MgTi2Au in F-43m by r²SCAN → largest local moment 1.50 μB, magnetic polarization J 0.51 T, absolute value of the spin polarization at EF 49 %, energy gain of the FM state over the most stable alternative spin configuration 66 meV per magnetic atom
orthorhombic LaCoGe2 in Cmcm, no. 63 by r²SCAN → largest local moment 1.05 μB, magnetic polarization J 0.00 T, absolute value of the spin polarization at EF 0.00 %, energy gain of the FM state over the most stable alternative spin configuration -33 meV per magnetic atom
hexagonal Mn3Sb in P63/mmc, no. 194 by r²SCAN → largest local moment 3.79 μB, magnetic polarization J 0.00 T, absolute value of the spin polarization at EF 0.00 %, energy gain of the FM state over the most stable alternative spin configuration -25 meV per magnetic atom
MgCoSiO4 olivine by r²SCAN+U → largest local moment 2.62 μB, magnetic polarization J 0.00 T, energy gain of the FM state over the most stable alternative spin configuration -11 meV per magnetic atom
monoclinic CuV2Te4 in Pm, no. 6 by r²SCAN → largest local moment 1.94 μB, magnetic polarization J 0.24 T, absolute value of the spin polarization at EF 41 %, energy gain of the FM state over the most stable alternative spin configuration 9 meV per magnetic atom
orthorhombic Ni2Se in Cmcm, no. 63 by r²SCAN (remark: the magnetic order is undecided) → largest local moment 0.60 μB, magnetic polarization J 0.24 T, absolute value of the spin polarization at EF 11 %, energy gain of the FM state over the most stable alternative spin configuration 0.0 meV per magnetic atom
monoclinic CoRuO2(BO3) in P21/c, no. 14 by r²SCAN+U → largest local moment 2.56 μB, magnetic polarization J 0.00 T, energy gain of the FM state over the most stable alternative spin configuration -114 meV per magnetic atom
trigonal La3SmNi4 in P3m1, no. 156 by r²SCAN (remark: 4f moments left out) → largest local moment 0.16 μB, magnetic polarization J 0.01 T, absolute value of the spin polarization at EF 3 %, energy gain of the FM state over the most stable alternative spin configuration 7 meV per magnetic atom
tetragonal UOs2Si2 in I4/mmm, no. 139 by r²SCAN → largest local moment 2.14 μB, magnetic polarization J 0.00 T, absolute value of the spin polarization at EF 0.00 %, energy gain of the FM state over the most stable alternative spin configuration -5 meV per magnetic atom
hexagonal HfMnB4 in P6/mmm, no. 191 by r²SCAN → largest local moment 2.88 μB, magnetic polarization J 0.00 T, absolute value of the spin polarization at EF 0.00 %, energy gain of the FM state over the most stable alternative spin configuration -7 meV per magnetic atom
monoclinic manganese aluminum in C2/m, no. 12 by r²SCAN → largest local moment 3.39 μB, magnetic polarization J 0.00 T, absolute value of the spin polarization at EF 0.00 %, energy gain of the FM state over the most stable alternative spin configuration -44 meV per magnetic atom; vs observed: MnAl (L1_0, P4/mmm): saturation magnetisation 0.704 T (298 K); MnAl (τ, P4/mmm): ordered moment 1.94 μB (for Mn)
orthorhombic BiFe3O6 in P212121, no. 19 by r²SCAN+U+rVV10 → largest local moment 3.94 μB, magnetic polarization J 0.50 T, energy gain of the FM state over the most stable alternative spin configuration -69 meV per magnetic atom
hexagonal Er2CoAl3 in P63/mmc, no. 194 by r²SCAN (remark: 4f moments left out) → largest local moment 1.23 μB, magnetic polarization J 0.00 T, absolute value of the spin polarization at EF 0.00 %, energy gain of the FM state over the most stable alternative spin configuration -18 meV per magnetic atom
rhombohedral Gd2BeSiO6 in R-3, no. 148 by r²SCAN → largest local moment 6.87 μB, magnetic polarization J 0.00 T, energy gain of the FM state over the most stable alternative spin configuration -2.4 meV per magnetic atom
rhombohedral Sc3WO6 in R3, no. 146 by r²SCAN+U → largest local moment 1.49 μB, magnetic polarization J 0.00 T, energy gain of the FM state over the most stable alternative spin configuration -87 meV per magnetic atom
NiTi(BO3)2 in R-3 by r²SCANh → largest local moment 1.72 μB, magnetic polarization J 0.00 T, energy gain of the FM state over the most stable alternative spin configuration -2 meV per magnetic atom
trigonal Ni3ZrO5 in P3, no. 143 by r²SCAN+U → largest local moment 1.68 μB, magnetic polarization J 0.00 T, energy gain of the FM state over the most stable alternative spin configuration -62 meV per magnetic atom
tetragonal Fe3Co4Si in I4/mmm, no. 139 by r²SCAN → largest local moment 3.13 μB, magnetic polarization J 2.04 T, absolute value of the spin polarization at EF 27 %, energy gain of the FM state over the most stable alternative spin configuration 201 meV per magnetic atom
monoclinic Ti4TaIr in C2/m, no. 12 by r²SCAN → largest local moment 0.39 μB, magnetic polarization J 0.00 T, absolute value of the spin polarization at EF 0.00 %, energy gain of the FM state over the most stable alternative spin configuration -7 meV per magnetic atom
rhombohedral TaCrC in R-3m, no. 166 by r²SCAN → largest local moment 2.10 μB, magnetic polarization J 0.00 T, absolute value of the spin polarization at EF 0.00 %, energy gain of the FM state over the most stable alternative spin configuration -185 meV per magnetic atom
CaCu3Ti4O12 in Im-3 by r²SCAN → largest local moment 0.64 μB, magnetic polarization J 0.00 T, energy gain of the FM state over the most stable alternative spin configuration -6 meV per magnetic atom; vs observed: ordered moment 0.796 μB (for Cu, at 2 K, by neutron diffraction, on a single crystal)
monoclinic CuTaF8 in P2/c, no. 13 by r²SCAN+rVV10 (remark: the magnetic order is undecided) → largest local moment 1.22 μB, magnetic polarization J 0.19 T, energy gain of the FM state over the most stable alternative spin configuration 0.0 meV per magnetic atom
Cr6Ga2GeCN2 in R-3m by r²SCAN (remark: the magnetic order is undecided) → largest local moment 3.22 μB, magnetic polarization J 0.00 T, absolute value of the spin polarization at EF 0.00 %, energy gain of the FM state over the most stable alternative spin configuration -172 meV per magnetic atom
triclinic CuNb2F12 in P-1, no. 2 by r²SCAN+U (remark: the magnetic order is undecided) → largest local moment 0.83 μB, magnetic polarization J 0.06 T, energy gain of the FM state over the most stable alternative spin configuration -0.1 meV per magnetic atom